TaVO4 [P2/c]
functional: r²SCAN+U
energy above the convex hull: 0.0 meV atom⁻¹
D_calc: 7.48 g/cm3
formation energy with SOC: -2.954 eV per atom

WO(P2O7) [C2/m], at 300 K
functional: r²SCAN+rVV10
phonon thermal conductivity (κph): 4.7 W m⁻¹ K⁻¹
lattice thermal conductivity without isotope scattering: 4.7 W m⁻¹ K⁻¹
lattice thermal conductivity at a grain size of 100 nm: 3.4 W m⁻¹ K⁻¹
lattice thermal diffusivity: 2.2 mm²/s
CV: 2.18 MJ/(m³ K)
heat-capacity-weighted anharmonic linewidth (% of frequency): 2.1

orthorhombic Sr3Al2SnSi [No. 44]
functional: r2SCAN
calculated VBM–CBM gap: 0.00 eV

AcPdPtO6 [P-31c]
functional: r2SCAN
magnetization M: 0.10 μ_B/atom

tetragonal Y8Ti [No. 139]
functional: r2SCAN
ΔEf: 0.14 eV per atom

trigonal Nb3TeBr4Cl3 [No. 156]
functional: r²SCAN+rVV10
average volume per atom: 26.2 Å^3/atom

orthorhombic CsHoCdTe3 [No. 63], F_Te, 8f position, fractional coordinates 0, 0.38, 0.54, synthesis conditions most favouring the defect
functional: r²SCAN+rVV10 with HSE06 band edges
remark: further charges may be stable
formation energy at the VBM for charge state +1: 0.75 eV
formation energy at the VBM for charge state 0: 2.03 eV
formation energy at the VBM for charge state -1: 3.26 eV

monoclinic BaAl2TeO6 [No. 15]
functional: r2SCAN
elastic tensor component C44: 37.2 GPa
elastic tensor component C55: 51.5 GPa
elastic tensor component C66: 62.3 GPa
elastic tensor component C15: 18.7 GPa
elastic tensor component C25: -3.4 GPa
elastic tensor component C35: 26.1 GPa

trigonal Pb2H3Br [No. 164]
functional: PBEsol
reflectance at 589 nm: 40.24 %
refractive index at 589 nm: 3.918
extinction coefficient at 589 nm: 1.427
refractive index at 193 nm: 0.998
extinction coefficient at 193 nm: 2.056

monoclinic WSiO5 [No. 15]
functional: r2SCAN
elastic tensor component C44: 32.8 GPa
elastic tensor component C55: 143 GPa
elastic tensor component C66: 72.8 GPa
elastic tensor component C15: 57.1 GPa
elastic tensor component C25: 3.4 GPa
elastic tensor component C35: -67.5 GPa

SmCrB4 [Pbam], (010) surface, ending in 2 B over Sm
functional: r2SCAN
remark: 4f moments left out
sphere-integrated magnetisation of the outermost chromium atoms: 1.52 Bohr magnetons

cubic perovskite strontium metagermanate
functional: MACE-MPA-0 (machine-learned potential)
average volume per atom: 11.4 Å^3/atom
experimental value: SrGeO3 (C2/c): volume 15.91 Å³/atom (293 K, diffraction)